RbCaCO3F (space group No. 187) by r2SCAN → electron effective mass for density of states calculations 0.57 m_e, effective density of states for electrons at T = 300 K 1.1e+19 cm^-3, energy separation between the two lowest conduction bands 1.59 eV, hole effective mass mh* 1.7 m_e, valence-band density-of-states effective mass 4.5 m_e, effective valence band density of states (300 K) 2.4e+20 cm^-3
Ca2PbTeO6 (space group R3) by r2SCAN → me* 0.92 m_e
rhodium silicide Rh3Si4 (space group No. 62) by r2SCAN → product of resistivity and electron mean free path along the least favourable axis 106 ×10⁻¹⁶ Ω m²
intermetallic La3Au2In4 (space group No. 12) by r2SCAN → plasma frequency 2.29 eV, Fermi velocity vF (rms) 3.02 ×10⁵ m/s, ρλ 31.1 ×10⁻¹⁶ Ω m², smallest intraband plasma frequency 1.94 eV, maximum Drude plasma frequency 2.65 eV, ρλ product along the best axis 23.1 ×10⁻¹⁶ Ω m²
Sr2CuZn (space group R3m) by r²SCAN+rVV10 → size of the Zn NMR quadrupolar coupling CQ 15.5 MHz, max. NQR freq. (Zn) 4.65 MHz
sodium hydride NaH (space group No. 225) by RPBE → formation enthalpy -0.15 eV atom⁻¹ [observed: formation enthalpy -0.292 eV per atom (at 298 K, from a table of selected values)]
Ge3C (space group R-3m) by GFN1-xTB (tight binding) (remark: without LO-TO splitting) → maximum zone-center phonon frequency (no LO-TO splitting) 922 cm^-1
BeSiN2 (space group No. 115), temperature: 300 by Boltzmann equation in r²SCAN → κl,avg at T = 300 K (r²SCAN) 271.4 W m⁻¹ K⁻¹, worst-direction phonon thermal conductivity kph at 300 K (Boltzmann transport, r2SCAN) 172.84 W m⁻¹ K⁻¹, ratio of largest to smallest principal lattice thermal conductivity at 300 K from the phonon Boltzmann equation at the r²SCAN level 1.86, mean phonon Γ/ω at 300 K (r2SCAN BTE) 0.13 %, coherence fraction κC/(κP + κC) at 300 K from r2SCAN BTE calculations 0.03 %
nickel vanadium oxide NiV3O6 (space group No. 206) by r2SCAN → atomic volume 10.0 Å³/atom
K3RhCl6 (space group P21/c) by r²SCAN+rVV10 → mh* (7° from c) 18 m_e, mh* (∥ b) 22 m_e, hole effective mass at 7° from the a* axis 40 m_e
beta-Ga2O3, Si-on-Ga substitution, 4i site, fractional coordinates 0.09, 0, 0.29, growth regime where this defect forms most readily by r²SCAN with HSE06 band edges → energy of defect formation with the Fermi level at the gap centre -1.16 eV
intermetallic FePt4Cu3 (space group No. 123) by r2SCAN → N_3d(EF) of Fe in states/(eV·Fe atom) 0.19, N_5d(EF) of Pt in states/(eV·Pt atom) 0.28, N_3d(EF) of Cu in states/(eV·Cu atom) 0.15
gallium aluminum nitride Ga2AlN3 (space group No. 44) by DD-r²SCANH with spin-orbit coupling → theoretical electronic band gap 4.39 eV [observed: Ga2AlN3 (alloy, P63mc): band gap 4.09 eV (film, photoluminescence peak)]
cobalt scandium telluride CoScTe (space group No. 216) by r2SCAN → shear modulus μ 74 GPa, Young's modulus 184 GPa
RhCuAuIn (space group Pmmm) by r2SCAN → product of resistivity and electron mean free path along the least favourable axis 32.8 ×10⁻¹⁶ Ω m²
lanthanum platinum boride LaPt2B (space group No. 180), (20-21) surface plane by r2SCAN → specific surface energy 1.38 J/m²
intermetallic ScPd2ZnGa2 (space group No. 164) by r2SCAN → perceptual lightness L* 79, CIELAB a* (+ red, − green) 9, CIELAB b* 13, CIE 1976 a,b chroma 16
Ni2PrB2C (space group No. 139) by r2SCAN → a-axis plasma energy 5.0 eV, plasma energy along the c axis 4.1 eV
intermetallic Ru2Al3 (space group No. 164) by PET-OMat-S (machine-learned potential) → formation enthalpy -0.42 eV atom⁻¹
magnesium plutonium fluoride MgPuF5 (space group No. 15) by r²SCAN+U → nearest-neighbour bond length d(Mg–F) 1.94 Å, nearest-neighbour bond length d(Pu–F) 2.23 Å
KB3SeO7 (space group P21/c) by r2SCAN → energy above the convex hull 0.0 meV atom⁻¹, cohesive energy 5.62 eV atom⁻¹, density 2.47 g/cm³
Mg3PtO8B2 (space group No. 12) by r2SCAN → specific heat at constant volume at 298 K 0.536 J g⁻¹ K⁻¹
intermetallic CaPdSn2 (space group No. 63) by r2SCAN → atomic volume 24.7 Å³/atom
TiV2O6 (space group Cm), at 300 K by r²SCAN+U → lattice thermal conductivity (κl) along [100] 6.6 W m⁻¹ K⁻¹, lattice thermal conductivity κl in the b direction 11 W m⁻¹ K⁻¹, LTC along the c-axis 9.3 W m⁻¹ K⁻¹
ScVO3 (space group R-3), (01-12) surface by r2SCAN → surface IP 3.30 eV
C12H12CrO6 (space group No. 146), at 1.5 gigapascals by HSE06+D3(BJ) → atomic volume 9.0 Å³/atom [observed: C12H12CrO6 (R3) at ambient pressure: volume 10.30 Å³/atom (293 K, diffraction)]
Pb5Se3Te2 (space group No. 71) by SCAN+rVV10 → theoretical electronic band gap 0.51 eV
Ni3Ti-type Pt3Zr by r2SCAN → theoretical electronic band gap 0.00 eV
Y2AcIn3Te6 (space group C2/m) by r²SCAN+rVV10 → energy above the convex hull 58 meV atom⁻¹, cohesive energy 4.12 eV atom⁻¹, density 5.96 g/cm³, ΔEf with SOC -1.149 eV atom⁻¹
gallium vanadium oxide Ga2VO4 (space group No. 74) by r²SCAN+U → Pugh's ductility index (B/G) 2.40, vl 7.34 km/s, transverse speed of sound 3.80 km/s, vm 4.25 km/s, Debye temperature 579 K, amorphous limit of the lattice thermal conductivity 1.7 W m⁻¹ K⁻¹
intermetallic La2AuZn4Al3 (space group No. 115) by r2SCAN → ε2 at 0.5 eV excluding the intraband (Drude) term 67, ε2 at 0.75 eV excluding the intraband (Drude) term 36, ε2 at 1 eV excluding the intraband (Drude) term 25, ε2 at 1.25 eV excluding the intraband (Drude) term 24, ε2 at 1.5 eV excluding the intraband (Drude) term 23, ε2 at 2 eV excluding the intraband (Drude) term 21
sodium mercury gold sulfide NaHgAuS2 (space group No. 49) by r²SCAN+rVV10 → 5d orbital population per Hg atom (occupied states) 10, normalized first moment of the occupied Hg 5d projected density of states about the VBM -6.31 eV, 5d orbital population per Au atom (occupied states) 9.5, normalized first moment of the occupied Au 5d projected density of states about the VBM -3.31 eV, 3p orbital population per S atom (occupied states) 4.9, normalized first moment of the occupied S 3p projected density of states about the VBM -2.50 eV